First-principles data

compound	space group	system	lab value	method	remark	result
BiSb3S3Te3	Cm, #8	sheet, 2 ML	-	PBE+D3(BJ)	-	cleavage energy E_cl 0.50 J m⁻²
RbCuCl2F	I4/mcm, #140	-	-	r2SCAN meta-GGA	-	net spin moment 0.00 μB/atom
cesium chromium selenide Cs2CrSe2	Ibam, #72	-	-	r2SCAN meta-GGA	-	crystal density 4.31 g/cc; cohesive energy 3.09 eV atom⁻¹
GaN (gallium(III) nitride)	-	-1% axial strain in the [0001] direction	unstrained GaN (P63mc): C33 = 398 GPa (single crystal, 300 K), longitudinal speed of sound = 7.799 km/s (single crystal, average of measured single-crystal elastic constants), transverse speed of sound = 4.44 km/s (from the single-crystal elastic constants); unstrained GaN (wurtzite, P63mc): C44 = 101 GPa, Poisson's ratio = 0.23	GGA-PBEsol	-	single-crystal elastic constant C33 385.1 GPa; single-crystal elastic constant C44 92.49 GPa; E_strain 1.471 meV atom⁻¹; Poisson's ratio ν_H in the Hill approximation 0.269; aggregate compressional wave velocity V_P 7.408 km/s; speed of sound (shear waves, polycrystal) 4.166 km/s
rock-salt SrSe	Fm-3m	-3.6% biaxial strain in the (001) plane	unstrained SrSe (Fm-3m): volume = 30.23 Å³/atom (diffraction)	PET-OMat-S (machine-learned potential)	-	V/N 29.5 Å³/atom
half-Heusler MgCuSn	-	-	-	r2SCAN meta-GGA	-	average DOS within approximately ±0.2 eV of the Fermi level 0.330 states/eV per atom; avg. Fermi velocity v_F 10.29 10⁵ m/s
lithium magnesium fluoride Li2MgF4	P4122, #91	-	-	r2SCAN+rVV10	-	crystal density 2.75 g/cc; signed distance to the hull of all other phases (positive above) 23 meV atom⁻¹; cohesive energy 4.69 eV atom⁻¹
vanadium gallium nitride V3GaN	Cmcm, #63	(130)-oriented surface	-	PET-MAD	-	ΔE_ads of undissociated N2 (relaxed and computed with an ML potential) -0.75 eV
ordered W0.5Mo0.5S2	-	sheet, uniaxially strained by +2% along a shortest lattice vector, transverse dimensions unchanged	-	HSE06@PBE	-	computed band gap 2.28 eV
ScAlO3	C2/m	-	ScAlO3 (perovskite, Pnma): density = 4.28 g/cm³	r2SCAN meta-GGA	-	crystal density 3.55 g/cc; signed distance to the hull of all other phases (positive above) 29 meV atom⁻¹; cohesive energy 6.78 eV atom⁻¹
B3 zinc(II) oxide	-	at p = 10 GPa	ZnO (P63mc) at ambient pressure: electron mass = 0.3 m_e	WC	-	effective mass of electrons 0.13 mₑ
post-perovskite CaRhO3	-	j: 0.35, double counting: following, kelvin: 600	-	PBEsol+DMFT at 600 K with J = 0.35 eV	-	proportion of states on the magnetic ions at the poorer edge of the DMFT band gap, defined as 0 if the gap is absent or set by a broad band 0.0 %
ordered Rb0.25Na0.75MgF3	R3, #146	-	-	r2SCAN meta-GGA	without LO-TO splitting	highest-frequency Γ mode without LO–TO splitting 548 1/cm
Pd4S	P-421c	(100) surface, 5.1 Å film	-	r2SCAN meta-GGA	-	average DOS within approximately ±0.2 eV of the Fermi level 1.007 states/eV per atom
hexagonal diamond silicon	P63/mmc, #194	-	Si (Fd-3m): longitudinal speed of sound = 8.929 km/s (298 K, quasi-isotropic), transverse speed of sound = 5.5 km/s, Debye temperature = 645 K (compiled low-temperature limit)	GGA-PBE	-	aggregate compressional wave velocity V_P 8.648 km/s; speed of sound (shear waves, polycrystal) 5.192 km/s; Debye temperature from elastic wave velocities 625.7 K
rubidium barium vanadium fluoride Rb2Ba2V3F12	R-3m, #166	-	-	r2SCAN+U	-	formation energy -3.40 eV atom⁻¹
GaSbO4 (gallium antimonate)	P21212, #18	-	-	r2SCAN meta-GGA	-	net spin moment 0.00 μB/atom
KLaSiS4	P21, #4	-	-	r2SCAN meta-GGA	-	net spin moment 0.00 μB/atom
lithium copper phosphide Li3Cu2P2	P-4m2, #115	wavelength: 633, thickness: 10	-	GGA-PBEsol	-	CIELAB red–green component -4; b* color value (+ yellow, − blue) -26; CIE 1976 a,b chroma 26; total solar absorptance of a smooth, flat surface 51 %; daylight transmittance at a film thickness of 10 nm 88 %; bandwidth of hyperbolic dispersion 0.00 eV
calcium gold arsenide CaAuAs	P63/mmc, #194	-	-	GGA-PBE	-	crystal density 7.53 g/cc; signed distance to the hull of all other phases (positive above) -117 meV atom⁻¹; cohesive energy 3.52 eV atom⁻¹; total DOS at the Fermi energy 0.04 per eV per atom
niobium indium carbide MAX phase	-	-	-	r2SCAN, from the optical spectrum	-	plasma frequency of the Drude term 4.24 eV
rubidium nickel palladium fluoride Rb2NiPdF6	I4/mmm, #139	-	-	r2SCAN+U	-	signed distance to the hull of all other phases (positive above) 57 meV atom⁻¹
Hf2NbCN2	P3m1, #156	-	-	PET-OMAD-S (machine-learned potential)	-	bulk modulus B 257 GPa
beta-Fe2O(PO4)	-	-	-	GGA-PBE	-	net spin moment 0.00 μB/atom
kesterite CZGS	I-4, #82	-	Cu2ZnGeS4 (wurtz-stannite, Pmn21): density = 4.346 g/cm³ (300 K, X-ray)	r2SCAN+rVV10	-	crystal density 4.46 g/cc; signed distance to the hull of all other phases (positive above) -7 meV atom⁻¹; cohesive energy 3.86 eV atom⁻¹
PdInAl intermetallic	F-43m, #216	-	-	SevenNet-0 (machine-learned potential)	-	min. optical phonon freq. at Γ (imag. as negative) 140.3 1/cm
lithium manganese hydride LiMnH3	R3c, #161	-	-	r2SCAN meta-GGA	-	crystal density 2.46 g/cc; signed distance to the hull of all other phases (positive above) 50 meV atom⁻¹; cohesive energy 2.54 eV atom⁻¹
Hg4O2BrF	Cc, #9	start: r²SCAN	-	G0W0 from r2SCAN	-	minimum direct gap from r²SCAN-based G₀W₀ 2.92 eV; smallest vertical gap minus band gap by single-shot GW on r2SCAN orbitals 0.08 eV
ThBeAl	P-6m2	-	-	r2SCAN meta-GGA	-	max. atomic moment 0.14 Bohr magnetons; saturation magnetization 0.11 T; magnitude of the spin polarisation of the Fermi-level density of states 0.0 %
terbium copper sulfide TbCu3S3	R-3, #148	-	TbCu3S3 (trigonal, P-3): band gap = 1.62 eV (conductivity)	HSE06 hybrid DFT	4f levels left out	computed minimum direct energy gap 2.51 eV
RuP2S2	Cmce, #64	-	-	HSE06 hybrid DFT	-	computed band gap 0.86 eV
RbRa4BaAg2 intermetallic	P4/mmm, #123	-	-	r2SCAN+rVV10	-	computed band gap 0.00 eV